Simulation summary

According to PBE, Ta₂CaB₆ (P6/mmm) has a mass density of 8.84 g/cm3, an energy above the convex hull of competing phases of 35 meV per atom, an atomization energy per atom of 6.75 eV/atom and a density of states at the Fermi level of 0.12 per eV per atom.
At the r2SCAN level, Zn₄Pt₃Rh (P4/mmm) shows a rigidity modulus of 50 GPa and an E of 137 GPa.
At the HSE06 level, KLaGeS4 (P21) shows a calculated E_g of 3.35 eV. In the lab, KLaGeS4 (P21) shows a band gap of 3.34 eV.
According to r2SCAN, NbZr₃O (Pm3̄m) has a mass density of 7.03 g/cm3, an energy above the convex hull of competing phases of 96 meV per atom, an atomization energy per atom of 6.39 eV/atom and a density of states at the Fermi level of 0.54 per eV per atom.
At the r2SCAN level, RuNaSb (P4/nmm) (spin polarization neglected) shows a rigidity modulus of 27 GPa and an E of 68 GPa.
At the PBEsol with the coupling to phonons level, MoTiB (Cmcm) shows an electronic heat capacity coefficient γ_el of 4.56 mJ/(mol K²).
At the r2SCAN level, OsCuBa₂O₆ (I4/mmm) shows a net spin moment of 0.26 μ_B/atom.
At the r2SCAN level, Bi₂TlF₇ (Cm) shows a ΔE_f of -2.44 eV/atom.
According to LDA+SOC, V₂LuYO₈ (I4̄m2) (biaxially strained by +3% in the (001) plane) has a calculated E_g of 2.81 eV.
At the r2SCAN level, MgK₂SiTe₄ (I4̄2m) shows a net spin moment of 0.00 μ_B/atom.
According to HSEsol, GeS₂ (P4₂/nmc) has a volume of 22.5 Å³/atom. When GeS2 (I-42d) is measured, the volume is 22.88 Å³/atom (diffraction).
According to r2SCAN+rVV10, Bi₅HfSr₃ (P6₃/mcm) has a calculated E_g of 0.00 eV.
At the r2SCAN+rVV10 level, Ra₃O₂F₄ (P2₁/c) shows a mass density of 7.13 g/cm3 and an atomization energy per atom of 4.97 eV/atom.
At the PBEsol level, AlZn (Fd3̄m) (remark: without LO-TO splitting) shows a top zone-centre optical mode of 239 cm^-1.
At the PBEsol, for the best-conducting or the mean polarisation level, PtPdY₂ (Fm3̄m) (wavelength: 633, thickness: 10) (remark: above a zero of ε1 at 2.74 eV that is too damped to count) shows a first plasmon energy E_p (best-conducting or mean polarisation) of 11.18 eV.
At the PET-OMAD, anharmonic (SCPH) (on a structure that the potential relaxed and DFT didn't) level, CdAg₂CaCl₆ (R3̄) (temperature: 300) shows a lowest static phonon frequency in the supercell at 300 K (SCPH, machine-learned potential) of 18 cm^-1, a lowest cell-doubling ω_static (SCPH, 300 K, MLIP) of 21 cm^-1, a SCPH anharmonicity score at 300 K computed with a machine-learned interatomic potential of 0.44, a MLIP-based SCPH lattice vibrational free energy at 300 K of -51.7 meV per atom and an onset temperature of phonon stability (SCPH, ML potential) of 0.0 K.
At the PBEsol level, BeMgSe₂ (P3m1) shows a ΔE_f of -0.91 eV/atom.
According to PBEsol, fluorite-type SrCl₂ (Fm3̄m) has a lowest q = 0 optical phonon frequency ν_opt (minus sign if imaginary) of 143.3 cm^-1, a directionally averaged lattice thermal conductivity κ_L at 300 K of 2.918 W/m-K and a Tr(κ_L)/3 at 300 K with zero isotopic mass variance of 2.941 W/m-K. Experimentally, SrCl2 (Fm-3m) has a thermal conductivity of 2.3 W/(m K) (300 K).
At the r2SCAN level, Al₄Zr₃C₆ (R3̄m) shows a net spin moment of 0.00 μ_B/atom.
According to r2SCAN, Y₂BaSi₃O₁₀ (P4/mmm) has a clamped-ion dielectric permittivity ε(∞) of 3.75, a minimum optical phonon frequency at q = 0 of 68 cm^-1, a highest phonon frequency at Γ with the non-analytical term correction of 1044 cm^-1 and a mean polar phonon frequency of 119 cm^-1.
According to DD-r2SCANH with spin-orbit coupling, GaNH₂ (P3̄m1) has a calculated E_g of 5.86 eV.
According to PBEsol, AgLiSb₂ (P4/nmm) (remark: without LO-TO splitting) has a top zone-centre optical mode of 226 cm^-1.
According to r2SCAN, Th₄Ge₃ (I4̄3d) has a ΔE_f of -0.76 eV/atom.
According to PBEsol, baddeleyite-type TiO₂ has a mean distance between the titanium site and the 7 closest atoms of 2.018 angstrom.